Simulation summary

Formula  Space group  System  expt.  Theory  Result
TiMoSn  Cmcm  element: Sn  -  PBEsol, harmonic, at constant volume  PBEsol harmonic phonon heat capacity CV at 298 K 69.9 J/(mol K)
HfCu2Si2  I4/mmm  -  -  r2SCAN, harmonic, at constant volume  constant-volume heat capacity at 298 K (r2SCAN, harmonic approximation) 110.5 J/(mol K)
NaTl-type LiZn  -  -  -  PBEsol  lowest q = 0 optical phonon frequency ν_opt (minus sign if imaginary) 149.8 cm⁻¹; mean linear thermal expansivity at 300 K 27.09 ppm/K; mode-averaged Grüneisen parameter at T = 300 K 1.479; constant-pressure heat capacity (Cp) at 300 K 46.38 J/(mol K); entropy (298.15 K) 57.82 J/(mol K)
ErTl  Pm-3m  -  -  PBEsol, quasi-harmonic to first order, at constant pressure, with the electrons' part, if any  PBEsol specific heat at constant pressure at 300 K 51.8 J/(mol K)
A15 Mo3Si  Pm-3n  -  linear thermal expansion coefficient = 7.11 10⁻⁶/K (cubic), heat capacity = 93 J/(mol K) (298 K), standard entropy = 106.3 J/(mol K) (single crystal, 298 K)  PBEsol  lowest q = 0 optical phonon frequency ν_opt (minus sign if imaginary) 146.2 cm⁻¹; mean linear thermal expansivity at 300 K 5.739 ppm/K; mode-averaged Grüneisen parameter at T = 300 K 1.770; constant-pressure heat capacity (Cp) at 300 K 91.56 J/(mol K); entropy (298.15 K) 100.84 J/(mol K)
LuBe5  P6/mmm  element: Lu  -  PBEsol, harmonic, at constant volume  PBEsol harmonic phonon heat capacity CV at 298 K 106.8 J/(mol K)
cubic diamond (C)  -  at 4 GPa  C (Fd-3m) at ambient pressure: standard entropy = 2.38 J/(mol K) (298.15 K, evaluated compilation); C (diamond, Fd-3m) at ambient pressure: linear thermal expansion coefficient = 1 10⁻⁶/K (298 K), Grüneisen parameter = 1.1 (298 K, from expansion), heat capacity = 6.11 J/(mol K) (298 K)  PBE  mean linear thermal expansivity at 300 K 1.038 ppm/K; mode-averaged Grüneisen parameter at T = 300 K 0.757; constant-pressure heat capacity (Cp) at 300 K 6.272 J/(mol K); entropy (298.15 K) 2.376 J/(mol K)
Zr4NbZn3  Im-3m  -  -  PBEsol, quasi-harmonic to first order, at constant pressure, with the electrons' part, if any  PBEsol specific heat at constant pressure at 300 K 199.2 J/(mol K)
spinel ZnCr2O4  -  -  heat capacity = 143.36 J/(mol K) (298 K)  r2SCAN+U, quasi-harmonic to first order, at constant pressure  r2SCAN+U isobaric heat capacity at 300 K 127.4 J/(mol K)
CsInSn2S6  P-31m  -  -  PBEsol, harmonic  ratio of upper to lower edge frequency of the lowest phonon band gap (PBEsol, 1 if no gap) 1; ZPE (PBEsol) 33.8 meV per atom; phonon entropy at 298 K calculated with the PBEsol functional 344 J/(mol K)
SrIrN  P4_2/mmc  -  -  PBEsol, harmonic, at constant volume  PBEsol harmonic phonon heat capacity CV at 298 K 62.1 J/(mol K)
cubic TiC  -  -  linear thermal expansion coefficient = 7.2 10⁻⁶/K (nominal average value), heat capacity = 8.04 cal/(mol K) (293 K), standard entropy = 5.79 cal/(mol K) (S(298.15 K) - S(0 K))  PBEsol  mean linear thermal expansivity at 300 K 5.527 ppm/K; mode-averaged Grüneisen parameter at T = 300 K 1.568; constant-pressure heat capacity (Cp) at 300 K 34.10 J/(mol K); entropy (298.15 K) 23.72 J/(mol K)